Formula & Space group & System & Method & Remark & Result & experiment \\
\hline
AlAs & - & (001) in-plane biaxial strain of +1.5% & r2SCAN meta-GGA & without LO-TO splitting & maximum zone-center phonon frequency (no LO-TO splitting) 353 cm⁻¹ & unstrained AlAs (zinc blende, F-43m): highest zone-centre phonon = 363 cm⁻¹ (Raman) \\
CsScP$_2$Se$_7$ & C2 & - & r²SCAN+rVV10 shifted to the HSE06 gap & - & calculated onset energy in excess of the band gap E$_g$ 0.25 eV; direct optical absorption onset E$_{onset}$ at 10 μm⁻¹ 2.78 eV; α$_{dir}$(589 nm) 0.00 per μm; ideal PCE at 0.5 μm absorber thickness (direct transitions only) 13.6 % & - \\
Co$_3$V$_2$O$_8$ & Cmc2$_1$ & - & r²SCAN+U & - & thermal pressure coefficient along the a axis at 300 K 3.3 MPa/K; thermal pressure slope ∂P$_{th}$/∂T along b at 300 K 2.8 MPa/K; temperature derivative of thermal pressure in the c direction at 300 K 2.6 MPa/K & - \\
In$_2$SnS & I-42d & - & HSE06 with spin–orbit coupling & - & thermoelectric power of the undoped crystal at 300 K with density-of-states scattering -321 μV/K; thermoelectric power of the undoped crystal at 600 K with density-of-states scattering -131 μV/K; thermoelectric power of the undoped crystal at 900 K with density-of-states scattering -82 μV/K & - \\
K$_2$BiHgO$_4$ & C2 & - & HSE06 hybrid DFT & - & max. abs. magnetic moment per O atom (within atomic spheres) 0.36 μ_B & - \\
Ba2Ca4Bi3F2 & I4/mmm & - & r²SCAN+rVV10 & - & density of states at the Fermi energy 0.33 per eV per atom & - \\
SO$_3$ & P2$_1$/c & Nb substitutional on S (Nb$_\text{S}$), substitution level 1/8 & HSE06+D3(BJ) & doubtful & calculated largest E$_g$ near the Fermi energy 3.099 eV & - \\
Cu$_2$HgO$_3$ & Pmmn & - & r2SCAN meta-GGA & - & Cu-projected spin moment magnitude from a calculation with spin-orbit coupling 0.52 μ_B & - \\
Cu$_3$Si & Pmmn & - & r2SCAN meta-GGA & - & V$_{zz}$(Si) 0.86 ×10²¹ V/m²; silicon electric field gradient (EFG) asymmetry parameter 0.72 & - \\
ZnNiGe$_2$O$_6$ & C2/c & - & r²SCAN+U & - & logarithmic volume derivative of the magnetic moment 0.01; bulk modulus B 114 GPa & - \\
Ba2MgFe2B2P4O18 & P1 & - & r²SCAN+U & - & phosphorus 3p occupation number per atom 1.0; occupied P 3p band centre relative to the VBM -7.12 eV; oxygen 2p occupation number per atom 5.0; occupied O 2p band centre relative to the VBM -4.95 eV & - \\
In$_3$PuBr$_6$ & P2$_1$/c & - & r²SCAN+U & - & spontaneous magnetization 0.16 T & - \\
Ca$_2$LaYTe$_4$ & P2/m & - & r²SCAN+rVV10 & - & formation energy per atom -1.8 eV/atom & - \\
TlCu(SeO4)(OH) & P21/m & - & r²SCAN+U & - & average Bader charge of Tl 0.84 e; average Bader charge of Cu 1.30 e; average Bader charge of H 0.62 e; average Bader charge of Se 2.92 e; average Bader charge of O -1.14 e & - \\
Sr$_3$Ir$_7$Ga$_2$ & R-3m & - & r2SCAN meta-GGA & - & average Bader volume of Sr 16.2 Å^3; average Bader volume of Ir 20.9 Å^3; average Bader volume of Ga 12.2 Å^3 & - \\
C$_4$H$_3$N$_3$O & Pna2$_1$ & - & r²SCAN+rVV10 shifted to the HSE06 gap & - & direct optical absorption onset E$_{onset}$ at 1 μm⁻¹ 4.43 eV; calculated onset energy in excess of the band gap E$_g$ 0.01 eV; direct optical absorption onset E$_{onset}$ at 10 μm⁻¹ 4.43 eV; α$_{dir}$(589 nm) 0.00 per μm; ideal PCE at 0.5 μm absorber thickness (direct transitions only) 0.0 % & - \\